Experiment gives CaRh2 (Fd-3m) an electron–phonon coupling constant of 0.63 (polycrystal, by McMillan's formula, McMillan equation).
Q: What does linear response in PBEsol give for CaRh2 (space group Fd-3m)?
A: The dimensionless e-ph coupling constant is 1.57.

Task: estimate the linear response in r2SCAN result for tetragonal Sm-Bi compound Sm3Bi4 (space group #129).
Answer: dimensionless e-ph coupling constant 1.15

Q: What does linear response in r2SCAN give for tetragonal Zr-Nb-Zn compound Zr3Nb2Zn (space group #99) (spin-orbit: if heavy)?
A: The dimensionless e-ph coupling constant is 0.88.

Q: What does linear response in r2SCAN give for tetragonal lithium scandium oxide Li3Sc5O8 (space group #115) (spin-orbit: if heavy)?
A: The dimensionless e-ph coupling constant is 0.38.

Q: What does linear response in r2SCAN give for Sc3Si5 (space group P-62m)?
A: The dimensionless e-ph coupling constant is 0.51.